When SiC (2H, P63mc, Z = 2) is measured, the unit-cell volume is 41.59 Å³, or 10.40 Å³ per atom. Researchers measured BaRuO3 (4H, P63/mmc, Z = 4, ceramic) and found that its unit-cell volume is 270.1 Å³, or 13.51 Å³ per atom. Researchers measured Cu2H2C2N3Cl2 (Imma, Z = 4, 293 K, diffraction) and found that its unit-cell volume is 582.6 Å³, or 13.24 Å³ per atom. When ZrCoBi (F-43m, Z = 4, polycrystal, X-ray diffraction) is measured, the unit-cell volume is 235.3 Å³, or 19.61 Å³ per atom. When LaNiO3 (R-3c, hexagonal axes, 30 atoms per cell, 295 K, X-ray powder diffraction) is measured, the unit-cell volume is 338.7 Å³, or 11.29 Å³ per atom. When MnS (B4, P63mc, Z = 2) is measured, the unit-cell volume is 88.6 Å³, or 22.15 Å³ per atom. Researchers measured FeCuO2 (R-3m, hexagonal axes, Z = 3, powder, XRD) and found that its unit-cell volume is 137 Å³, or 11.42 Å³ per atom. When PrZn (B2, Pm-3m, 2 atoms per cell) is measured, the unit-cell volume is 50.33 Å³, or 25.16 Å³ per atom. Researchers measured ZnMn2O4 (tetragonal distorted spinel, I41/amd, 28 atoms per cell) and found that its unit-cell volume is 301.8 Å³, or 10.78 Å³ per atom. When NiO (rock salt, Fm-3m, 8 atoms per cell, ceramic, 300 K, synchrotron XRD) is measured, the unit-cell volume is 73.04 Å³, or 9.13 Å³ per atom. Researchers measured EuNi2As2 (tetragonal ThCr2Si2-type, I4/mmm, 10 atoms per cell, single crystal, 300 K, diffraction) and found that its unit-cell volume is 170.8 Å³, or 17.08 Å³ per atom. When CoAl2O4 (normal spinel, Fd-3m, 56 atoms per cell, ceramic, 300 K, powder XRD) is measured, the unit-cell volume is 532.8 Å³, or 9.51 Å³ per atom. When CeNi (Cmcm, 8 atoms per cell, 295 K) is measured, the unit-cell volume is 172.3 Å³, or 21.54 Å³ per atom. When Bi2PdO4 (I4cm, 28 atoms per cell, diffraction) is measured, the unit-cell volume is 439.4 Å³, or 15.69 Å³ per atom. Researchers measured Fe2TiO4 (ulvöspinel, inverse spinel, Fd-3m, 56 atoms per cell) and found that its unit-cell volume is 621.3 Å³, or 11.09 Å³ per atom. Researchers measured Ca3Al2H12O12 (Ia-3d, 232 atoms per cell, 100 K, diffraction) and found that its unit-cell volume is 1971 Å³, or 8.50 Å³ per atom.